3R-NbSe2 in R3m
functional: PBEsol+DMFT
electronic heat capacity coefficient γ: 7.911 mJ/(mol K²)
experiment: NbSe2 (P63/mmc): Sommerfeld coefficient 20.49 mJ/(mol K²)

ZnMoO₄ in P2₁/c
functional: r2SCAN meta-GGA
vibrational entropy (50 K): 13.2 J/(mol K)
vibrational entropy (100 K): 40.8 J/(mol K)
vibrational entropy (200 K): 93.0 J/(mol K)
vibrational entropy (298 K): 134.4 J/(mol K)
vibrational entropy (600 K): 222.0 J/(mol K)
vibrational entropy (1000 K): 294.0 J/(mol K)
experiment: ZnMoO4 (P-1): standard entropy 133.72 J/(mol K)

MoPt2-type VPt2 in Immm
functional: r2SCAN meta-GGA
energy above hull: 0.0 meV/atom
cohesive energy: 5.96 eV/atom
states at Fermi level: 0.55 per eV per atom
unenhanced Sommerfeld coefficient: 3.87 mJ/(mol K²)
density: 16.79 g/cm³
formation energy with spin-orbit coupling: -0.598 eV/atom
experiment: formation enthalpy -0.3856 eV/atom (direct synthesis calorimetry at 1473 K)

(010)-oriented CrCo₅ surface in Amm2, 3.7 Å thin film
functional: PBEsol+DMFT
electronic heat capacity coefficient γ: 147.36 mJ/(mol K²)